Computed values

Formula  Space group  Case  Theory  Result  experimental value
Cs₃ClI₂  P3̄m1  -  DFT-r2SCAN  lowest optical phonon at the zone centre (negative if imaginary) 34.95 cm⁻¹  -
BaAc2H8  Immm  -  DFT-r2SCAN  energy above hull 0.0 meV/atom; cohesive energy 3.19 eV/atom; density 6.31 g/cm³; formation energy with spin-orbit coupling -0.666 eV/atom  -
AgScF4  P4/mmm  -  PET-MAD-S 1.6+D3(BJ) (machine-learned potential)  shear modulus (Hill average) 45.62 GPa; Young's modulus (Hill average) 119.7 GPa; elastic constant C11 179.6 GPa; elastic constant C12 97.36 GPa; elastic constant C13 57.69 GPa; elastic constant C33 173.1 GPa  -
In2TeSe2  I41md  electrons  HSE06 + SOC  highest power factor over relaxation time (with a coefficient of at least 100 microvolt per K, 300 K) 1.8 ×10¹⁰ W/(m K² s); highest power factor over relaxation time (with a coefficient of at least 100 microvolt per K, 600 K) 4.9 ×10¹⁰ W/(m K² s); highest power factor over relaxation time (with a coefficient of at least 100 microvolt per K, 900 K) 20 ×10¹⁰ W/(m K² s)  -
AgMnPuO₆  P3̄1c  -  r2SCAN+U  energy above hull 166 meV/atom; density 7.23 g/cm³  -
BaZnF₆  R3̄m  -  DFT-r2SCAN  mean Bader basin volume (Ba) 22.5 Å³; mean Bader basin volume (Zn) 6.7 Å³; mean Bader basin volume (F) 13.8 Å³  -
TiIrGe  P6̄2m  -  MACE-MPA-0 (machine-learned potential)  elastic Debye temperature 342.6 K  TiIrGe (Pnma): Debye temperature 399 K (polycrystal, calorimetric, T^3 term of low-temperature specific heat)
Na₂HgSnI₆  R3  -  r2SCAN+rVV10  field gradient Vzz (Sn) -2.31 ×10²¹ V/m²; field gradient's asymmetry (Sn) 0.00  -